## rhombohedral ordered InAl0.5Ga0.5O3 (R3)
GGA-PBEsol results
static dielectric constant κ: 13.8

## orthorhombic AgMnF3 (Cmcm), gap: HSE06, wavelength: 589, thickness: 500
r²SCAN+U with independent particles and HSE06's gap, where absorption reaches 1 per μm results
remark: by direct transitions alone, 0.69 eV above the indirect gap
photon energy at α = 1 × 10⁴ cm⁻¹: 3.41 eV

## monoclinic V5F12 (C2)
r²SCAN+U results
average volume per atom: 12.1 Å³ per atom

## tetragonal KLiS (P4/nmm)
LDA results
inverse absorption coefficient α⁻¹ at 30.4 nm from time-dependent density functional theory: 71.4 nm
inverse absorption coefficient α⁻¹ at 58.4 nm from time-dependent density functional theory: 16.6 nm
reflectivity at 30.4 nm (TDDFT): 0.42 %
reflectivity at 58.4 nm (TDDFT): 2.7 %
absorption length ratio L_abs(30.4 nm)/L_abs(58.4 nm): 4.3

## tetragonal La2YbS4 (I-42d), temperature: 300
r²SCAN results
largest principal value of the r2SCAN BTE lattice thermal conductivity tensor at 300 K: 1.33 W m⁻¹ K⁻¹
smallest principal value of the lattice thermal conductivity tensor at 300 K from the Boltzmann transport equation with r²SCAN: 1.21 W m⁻¹ K⁻¹
ratio of largest to smallest principal lattice thermal conductivity at 300 K from the phonon Boltzmann equation at the r²SCAN level: 1.10
direction-averaged phonon thermal conductivity of the isotopically pure crystal at 300 K from the Boltzmann transport equation with r2SCAN: 1.29 W m⁻¹ K⁻¹
average phonon linewidth-to-frequency ratio at 300 K from the Boltzmann transport equation with r2SCAN: 2.7 %
coherence fraction κC/(κP + κC) at 300 K from r2SCAN BTE calculations: 15 %

## cubic Cd2ZnGe (F-43m)
r²SCAN results
lowest optical phonon frequency at Γ (imaginary shown as negative): 32.35 cm-1

## rhombohedral terbium scandate (R-3)
r²SCAN results
remark: 4f moments left out
total magnetic moment per atom: 0.00 Bohr magnetons per atom

## monoclinic lutetium orthoniobate (P2/c)
r²SCAN results
average volume per atom: 11.8 Å³ per atom

## D022 niobium trialuminide, +1% strain applied along the [110] axis
PET-MAD-S 1.6 (machine-learned potential) results
strain energy: 1.388 meV per atom
axial stress under uniaxial loading (tensile positive): 2.735 GPa

## α-trimagnesium diantimonide, P = 2 GPa
PET-OMAD-S (machine-learned potential) results
shear modulus (VRH average): 21.46 GPa
Young's modulus (Voigt–Reuss–Hill average): 56.30 GPa
elastic tensor component C11: 80.10 GPa
elastic tensor component C12: 42.60 GPa
elastic tensor component C13: 30.43 GPa
elastic tensor component C33: 81.93 GPa
measured: Mg3Sb2 (P-3m1) at ambient pressure: shear modulus 15.7 GPa (resonant ultrasound spectroscopy), Young's modulus 41 GPa (approximate value)

## orthorhombic RbMn2ScTe4 (Fmm2)
r²SCAN+rVV10 results
maximum atomic magnetic moment μ_max: 4.33 μB
saturation magnetization: 0.00 T
energy gain of the FM state over the most stable alternative spin configuration: -57 meV per magnetic atom

## orthorhombic CaB2C4 (Amm2)
r²SCAN results
mass per unit volume: 2.43 g/cm3
cohesive energy (E_coh): 6.58 eV atom⁻¹
electronic DOS g(EF): 0.14 per eV per atom

## cubic Ti3Ni4Sb4 (P-43m)
GGA-PBE results
total magnetic moment per atom: 0.00 Bohr magnetons per atom

## rock-salt TaC (Fm-3m), +0.8% biaxial strain in the (001) plane
MACE-MPA-0 (machine-learned potential) results
remark: without LO-TO splitting
maximum zone-center phonon frequency (no LO-TO splitting): 451 cm-1

## cubic ThOs (Pm-3m)
r²SCAN results
maximum atomic magnetic moment μ_max: 0.37 μB
saturation magnetization: 0.00 T
magnitude of the spin polarization at the Fermi level: 0.0 %
energy gain of the FM state over the most stable alternative spin configuration: -15 meV per magnetic atom

## tetragonal YHg2Pb (P4/mmm)
r²SCAN results
mass per unit volume: 11.61 g/cm3
cohesive energy (E_coh): 2.38 eV atom⁻¹
electronic DOS g(EF): 0.408 per eV per atom